orthorhombic Sn2CoSc3 in Pnma was studied in r²SCAN, where its E above hull equals 55 meV per atom, its E_coh equals 4.46 eV per atom, its total DOS at the Fermi energy equals 0.41 per eV per atom, its γ_bare equals 5.76 mJ/(mol K²), its theoretical density equals 5.65 g/cc and its energy of formation including the spin-orbit interaction equals -0.570 eV per atom.
cubic PtCoSi in F-43m was studied in r²SCAN, where its lowest ω_opt(Γ) (< 0 if imaginary) equals 235.7 cm⁻¹, its α_V/3 (300 K) equals 7.158 ppm/K, its Grüneisen constant γ at 300 K equals 1.748, its heat capacity C_p at 300 K equals 67.59 J/(mol K) and its S at 298.15 K equals 80.37 J/(mol K).
Within r²SCAN+rVV10, amorphous B48N39C13 at 3.109 g/cm³ (remark: a learned potential made the glass; the glass is under strong stress) is found to have a vibrational entropy at 300 K of 0.616 k_B per atom and an E_ZPE of 150 meV per atom.
tetragonal ZnIr2Fe in P4/mmm (+1% isotropic strain within the (001) plane) was studied in PBEsol+DMFT, where its electronic specific heat coefficient equals 34.424 mJ/(mol K²).
Within PET-MAD, harmonic, at constant volume, on a structure that the potential relaxed and DFT didn't, SrInO2(NO2) in P-1 is found to have a MLIP harmonic C_V(298 K) of 134.4 J/(mol K).
hexagonal CuS in P63/mmc was studied in PBEsol+DMFT, where its electronic specific heat coefficient equals 3.340 mJ/(mol K²).
trigonal Sc3P2S in P-3m1 was studied in r²SCAN, where its E above hull equals 11 meV per atom, its E_coh equals 5.52 eV per atom, its total DOS at the Fermi energy equals 0.25 per eV per atom, its γ_bare equals 3.48 mJ/(mol K²) and its theoretical density equals 3.43 g/cc.
Within r²SCAN, amorphous Fe-B-Zr (12 at.% B and 11 at.% Zr, balance Fe) (remark: a learned potential made the glass) is found to have a vibrational entropy at 300 K of 3.38 k_B per atom and an E_ZPE of 41.8 meV per atom.
Within PBEsol+DMFT, FeCo2NiB2 in Fmm2 is found to have an electronic specific heat coefficient of 77.28 mJ/(mol K²).
Measurements on V2As (phase not stated) find a density of 6.39 g/cm³. orthorhombic V2As in Cmce was studied in r²SCAN, where its E above hull equals 0.0 meV per atom, its E_coh equals 4.65 eV per atom, its total DOS at the Fermi energy equals 0.46 per eV per atom, its γ_bare equals 3.24 mJ/(mol K²) and its theoretical density equals 6.70 g/cc.
In the lab, SrPt2 (Fd-3m) shows a density of 13.65 g/cm³ (Cu2Mg type (C15)). Within r²SCAN, SrPt2 in Fd-3m is found to have an E above hull of 0.0 meV per atom, an E_coh of 5.33 eV per atom, a total DOS at the Fermi energy of 0.67 per eV per atom, a γ_bare of 4.77 mJ/(mol K²), a theoretical density of 13.27 g/cc and an energy of formation including the spin-orbit interaction of -0.911 eV per atom.
monoclinic InNa5S4 in P21/m was studied in r²SCAN, where its S_vib at 50 K equals 36 J/(mol K), its S_vib at 100 K equals 114 J/(mol K), its S_vib at 200 K equals 244 J/(mol K), its S_vib at 298 K equals 335 J/(mol K), its S_vib at 600 K equals 503 J/(mol K) and its S_vib at 1000 K equals 629 J/(mol K).
In the lab, Ca (Fm-3m) shows a linear thermal expansion coefficient of 22 10⁻⁶/K (below 300 C), a Grüneisen parameter of 1.1, a heat capacity of 25 J/(mol K) (fcc) and a standard entropy of 41.6 J/(mol K) (fcc, 298 K). fcc Ca was studied in GGA-PBEsol, where its α_V/3 (300 K) equals 20.04 ppm/K, its Grüneisen constant γ at 300 K equals 1.052, its heat capacity C_p at 300 K equals 25.60 J/(mol K) and its S at 298.15 K equals 42.30 J/(mol K).
Within r²SCAN, orthorhombic Cu2PdHf in Pmmn is found to have an E above hull of 51 meV per atom, an E_coh of 4.95 eV per atom, a total DOS at the Fermi energy of 0.42 per eV per atom, a γ_bare of 4.00 mJ/(mol K²), a theoretical density of 11.68 g/cc and an energy of formation including the spin-orbit interaction of -0.388 eV per atom.
Within PET-OMAD-S (machine-learned potential), alpha-cristobalite-like CO2 is found to have an α_V/3 (300 K) of 7.007 ppm/K, a Grüneisen constant γ at 300 K of 1.078, a heat capacity C_p at 300 K of 35.25 J/(mol K) and a S at 298.15 K of 23.400 J/(mol K).
tetragonal In4Mg9 in I4/m was studied in r²SCAN, where its E above hull equals 21 meV per atom, its E_coh equals 2.03 eV per atom, its total DOS at the Fermi energy equals 0.37 per eV per atom, its γ_bare equals 11.2 mJ/(mol K²) and its theoretical density equals 3.86 g/cc.
Within r²SCAN, monoclinic ScCuSe2 in C2/m is found to have a C_V at 50 K of 32.0 J/(mol K), a C_V at 100 K of 67.2 J/(mol K), a C_V at 200 K of 89.2 J/(mol K), a C_V at 298 K of 94.8 J/(mol K), a C_V at 600 K of 98.4 J/(mol K) and a C_V at 1000 K of 99.2 J/(mol K).
Within PET-MAD, harmonic, on a structure that the potential relaxed and DFT didn't, NiZnAsBr in R-3m is found to have an upper-to-lower edge frequency ratio of the lowest phonon band gap (machine-learning potential, 1 if no gap) of 1.15, a zero-point vibrational energy (ZPVE) from a machine-learning interatomic potential of 28.3 meV per atom and a S_vib (298 K, MLIP) of 146.4 J/(mol K).
a (001)-oriented orthorhombic Ni3V2 surface in Cmcm (film 8.2 angstroms in thickness) was studied in PBEsol+DMFT, where its electronic specific heat coefficient equals 35.695 mJ/(mol K²).
LaNiAgAl5 in Imm2 was studied in r²SCAN, where its E above hull equals 51 meV per atom, its E_coh equals 4.12 eV per atom, its total DOS at the Fermi energy equals 0.29 per eV per atom, its γ_bare equals 5.52 mJ/(mol K²) and its theoretical density equals 5.02 g/cc.
Measurements on NiSi (Pnma) find a Sommerfeld coefficient of 1.73 mJ/(mol K²). NiSi in Pmmn was studied in PBEsol+DMFT, where its electronic specific heat coefficient equals 1.340 mJ/(mol K²).
orthorhombic Sn4Rh4CaSr in Cmmm (ε_[001] = -1.5%, uniaxial) was studied in PBEsol+DMFT, where its electronic specific heat coefficient equals 8.96 mJ/(mol K²).
Within r²SCAN+rVV10, amorphous Ge-Te-Sb (37 at.% Te and 18 at.% Sb, balance Ge) (remark: a learned potential made the glass) is found to have a vibrational entropy at 300 K of 5.30 k_B per atom and an E_ZPE of 22.4 meV per atom.
Within PBEsol+DMFT, TiNi2Pt2 in P2/c (2 + 2 superlattice) is found to have an electronic specific heat coefficient of 31.330 mJ/(mol K²).